Reported measurements

## Nd4GeO8 (Pmc21, Z = 4, diffraction)
Measured results
volume of the unit cell: 767.4 Å³, or 14.76 Å³ per atom

## LiV2O4 (spinel, Fd-3m, Z = 8, 200 K)
Measured results
volume of the unit cell: 558.7 Å³, or 9.98 Å³ per atom

## SrZrO3 (cubic perovskite, Pm-3m, 5 atoms per cell, 1360 K)
Measured results
volume of the unit cell: 71.66 Å³, or 14.33 Å³ per atom

## Li (Im-3m, 2 atoms per cell)
Measured results
volume of the unit cell: 41.42 Å³, or 20.71 Å³ per atom

## GaPd2 (Pnma, Z = 4, diffraction)
Measured results
volume of the unit cell: 174.4 Å³, or 14.54 Å³ per atom

## CsSb4F13 (I4/m, Z = 2, diffraction)
Measured results
volume of the unit cell: 630.4 Å³, or 17.51 Å³ per atom

## CsS (Immm, 8 atoms per cell)
Measured results
volume of the unit cell: 351.7 Å³, or 43.97 Å³ per atom

## K2Pb(OH)6 (R-3, hexagonal axes, Z = 3, diffraction)
Measured results
volume of the unit cell: 492.6 Å³, or 10.95 Å³ per atom

## Rb2PdCl6 (Fm-3m, Z = 4, diffraction)
Measured results
volume of the unit cell: 997 Å³, or 27.69 Å³ per atom

## Ca5Pb9MnSi9O33 (ganomalite, P-6, Z = 1)
Measured results
volume of the unit cell: 846 Å³, or 14.84 Å³ per atom

## SnNMn3 (cubic, Pm-3m, 5 atoms per cell, 298 K)
Measured results
volume of the unit cell: 66.92 Å³, or 13.38 Å³ per atom

## C16H8Cl3Cu2N4S4Se4 (P-1, 41 atoms per cell, 120 K, diffraction)
Measured results
volume of the unit cell: 592.1 Å³, or 14.44 Å³ per atom

## UH16C6SN2O6F2 (P-1, 68 atoms per cell, 150 K, diffraction)
Measured results
volume of the unit cell: 629.6 Å³, or 9.26 Å³ per atom

## MnAs (hexagonal NiAs-type (alpha), P63/mmc, 4 atoms per cell, single crystal, 298 K, single-crystal X-ray diffraction)
Measured results
volume of the unit cell: 68.28 Å³, or 17.07 Å³ per atom

## FeSe (P4/nmm, Z = 2, powder, 300 K, synchrotron X-ray diffraction)
Measured results
volume of the unit cell: 78.35 Å³, or 19.59 Å³ per atom

## CeInAg2 (Fm-3m, 16 atoms per cell, diffraction)
Measured results
volume of the unit cell: 359.1 Å³, or 22.45 Å³ per atom